First-principles data

CdHg<sub>4</sub>Te<sub>5</sub> (I-4m2, #119)
functional: DFT (PBEsol)
lowest optical phonon frequency at Γ (imaginary shown as negative): 19.58 cm⁻¹

WO2 (P63/mmc)
functional: r2SCAN+rVV10
volume: 11.3 A^3/atom
experiment: WO2 (P21/c): volume 11.09 Å³/atom (diffraction)

ZrAu<sub>2</sub> (Cmmm, #65)
functional: r2SCAN meta-GGA
E<sub>f</sub>: -0.58 eV per atom

BaAuIn6 (P4/mmm)
functional: r2SCAN meta-GGA
R at λ = 450 nm: 65 %
R at λ = 550 nm: 63 %
R at λ = 633 nm: 60 %
R at λ = 650 nm: 59 %

CrNbVO6 (P42nm)
functional: r2SCAN+U
E<sub>f</sub>: -2.65 eV per atom

Sc<sub>3</sub>Au<sub>2</sub>Al (P4/mmm, #123)
functional: r2SCAN meta-GGA
⟨q<sub>Bader</sub>⟩(Sc): 1.55 e
⟨q<sub>Bader</sub>⟩(Au): -1.75 e
⟨q<sub>Bader</sub>⟩(Al): -1.15 e

sodium iodide (NaI) (Fm-3m, #225)
functional: revTPSS
computed E<sub>g</sub>: 3.96 eV
experiment: band gap 5.9 eV

CuPtF<sub>6</sub> (Cc, #9), at 300 K
functional: r2SCAN meta-GGA
phonon thermal conductivity (κ<sub>ph</sub>): 3.0 W/(m K)
κ<sub>lat</sub> without phonon-isotope scattering: 3.0 W/(m K)
phonon thermal conductivity for a grain size of 100 nm: 2.4 W/(m K)
thermal diffusivity due to phonons: 1.0 mm²/s
C<sub>V</sub> per unit volume: 2.84 MJ/(m³ K)
heat-capacity-weighted anharmonic linewidth (% of frequency): 3.2

CsMnBr3 (P63/mmc)
functional: vdW-DF2
E<sub>f</sub>: -1.36 eV per atom

NiTi<sub>3</sub>S<sub>6</sub> (R-3, #148)
functional: r2SCAN meta-GGA
volume: 17.2 A^3/atom
experiment: volume 16.95 Å³/atom (diffraction)

Sr<sub>3</sub>Ca<sub>7</sub>Pt<sub>4</sub> (C2/m, #12)
functional: r2SCAN meta-GGA
⟨q<sub>Bader</sub>⟩(Sr): 1.20 e
⟨q<sub>Bader</sub>⟩(Ca): 1.02 e
⟨q<sub>Bader</sub>⟩(Pt): -2.69 e

Zr<sub>3</sub>C<sub>2</sub>S (10-11) (P6<sub>3</sub>/mmc, #194), top layer Zr, then C, S (out of CS), 2 Zr (out of 3 Zr), Zr, C (out of CS) and C
functional: r2SCAN meta-GGA
vacuum work function: 3.33 eV

Ba3Ir2O9 (R-3c), at 600 K
functional: r2SCAN meta-GGA
100 × F<sub>cubic</sub>/F<sub>harmonic</sub> at classical thermal displacements: 24
4ph percentage of the scattering rate of heat-carrying modes: 18
coherence contribution to lattice thermal conductivity in percent: 26

LuRh<sub>3</sub>C (Pm-3m, #221), valence-band holes
functional: HSE06 + SOC
thermopower at room temperature for a doping level of 1e+18 cm⁻³: -11 μV/K
thermopower at room temperature for a doping level of 1e+19 cm⁻³: -11 μV/K
thermopower at room temperature for a doping level of 1e+20 cm⁻³: -7 μV/K
thermopower at room temperature for a doping level of 1e+21 cm⁻³: 39 μV/K

Rb<sub>2</sub>PdSnBr<sub>6</sub> (Fm-3m, #225)
functional: r2SCAN+rVV10
N_4d(E<sub>F</sub>) of Pd in states/(eV·Pd atom): 0.96
N_5s(E<sub>F</sub>) of Sn in states/(eV·Sn atom): 0.063
N_5p(E<sub>F</sub>) of Sn in states/(eV·Sn atom): 0.13
N_4p(E<sub>F</sub>) of Br in states/(eV·Br atom): 0.11

BaZr<sub>2</sub>F<sub>10</sub> (C2/c, #15), point defect Gd<sub>Ba</sub>
functional: r2SCAN with HSE06 band edges
remark: further charges may be stable; 4f levels left out
(0/+) CTL below the CBM: 1.97 eV

Li<sub>3</sub>Ta<sub>12</sub>O<sub>31</sub> (Pm, #6)
functional: r2SCAN meta-GGA
average Bader volume per Li atom: 3.5 Å3
average Bader volume per Ta atom: 9.9 Å3
average Bader volume per O atom: 14.7 Å3

HfTiO4 (P-1), Al on Ti's site, in the growth that favours it most
functional: r2SCAN with HSE06 band edges
remark: further charges may be stable
ΔE<sub>f</sub>(q = 0) with the Fermi energy at the VBM: 1.78 eV
ΔE<sub>f</sub>(q = -1) with the Fermi energy at the VBM: 2.87 eV

Y5SnS5 (C2/m)
functional: r2SCAN+rVV10
bulk modulus K: 70 GPa

LiVO<sub>2</sub>(TeO<sub>3</sub>) (P2<sub>1</sub>2<sub>1</sub>2<sub>1</sub>, #19), point defect Te<sub>Li</sub>, in the growth that favours it most
functional: r2SCAN with HSE06 band edges
formation energy ΔE<sub>f</sub> with the Fermi level at the center of the bandgap: 0.38 eV

Bi2B8O15 (P-1)
functional: r2SCAN shifted to the HSE06 gap
static index of refraction (electronic only): 1.72
electronic contribution to the dielectric constant: 2.94
index of refraction at 589 nm: 1.74
long-wavelength Δn: 0.098
optical anisotropy Δn (589 nm): 0.103
V<sub>d</sub>: 44

amorphous SiO<sub>2</sub>/largely crystalline HfO<sub>2</sub> with a mixed oxide layer of 75% Ti and 25% In
functional: r2SCAN with HSE06's opening
remark: a learned potential made the glass
computed slab band gap: 4.283 eV

α-germanium monotelluride
functional: r2SCAN+rVV10
electron DOS mass m<sub>de</sub>: 0.61 mₑ
effective density of states in the conduction band at room temperature: 1.2e+19 per cm³
spacing of the two lowest CBs: 0.23 eV
hole effective mass: 0.17 mₑ
m<sub>dh</sub>*: 0.86 mₑ
hole effective density of states (Nv) at room temperature: 2e+19 per cm³
experiment: hole mass 0.3 m_e (2e+20 carriers per cm³, density-of-states)

benitoite-type KMgP<sub>3</sub>O<sub>9</sub>, valence-band holes
functional: r2SCAN + SOC
peak thermoelectric power factor per relaxation time at room temperature: 12 ×10¹⁰ W/(m K² s)
peak thermoelectric power factor per relaxation time at 600 K: 19 ×10¹⁰ W/(m K² s)
peak thermoelectric power factor per relaxation time at 900 K: 22 ×10¹⁰ W/(m K² s)